formula  symmetry  system  functional  result  experiment
chalcopyrite silver gallium selenide  -  -  revPBE  length of lattice vector a 6.118 Å; c lattice constant 11.346 Å  a = 5.97, c = 10.88 Å (powder XRD)
MgNi$_{4}$S$_{5}$  C222$_{1}$  -  r²SCAN+rVV10  largest local moment 1.29 μ_B; magnetization 0.00 T  -
monoclinic arsenic triselenide  P2$_{1}$/c  Br at the Se position, 4e (0.13, 0.62, 0.6)  hybrid DFT (HSE06)  photoluminescence linewidth at 300 K for recombination of a valence-band hole with the defect in charge state 0 0.38 eV  -
ScGaAl2O6  C2/c  electrons  HSE06 + SOC  maximum power factor per unit relaxation time (PF/τ) at 300 K 2.6 ×10¹⁰ W/(m K² s); maximum power factor per unit relaxation time (PF/τ) at 600 K 9.7 ×10¹⁰ W/(m K² s); maximum power factor per unit relaxation time (PF/τ) at 900 K 18 ×10¹⁰ W/(m K² s)  -
Sr6Ru3O14  P3  -  DFT (r2SCAN)  B/G 2.30; longitudinal sound velocity 4.20 km/s; transverse sound velocity 2.20 km/s; average sound velocity 2.46 km/s; Debye temperature θ$_{D}$ 294 K; glass limit of κ$_{lat}$ 0.77 W/mK  -
CaFeZrNbO$_{7}$  Cc  -  hybrid DFT (HSE06)  theoretical smallest direct band-gap energy E$_{g}$,dir 3.74 eV  -
CsRb2CdF5  Immm  -  hybrid DFT (HSE06)  theoretical energy gap 6.30 eV  -
Sc$_{2}$HfN  C2/m  -  DFT (r2SCAN)  E$_{f}$ -0.95 eV atom⁻¹  -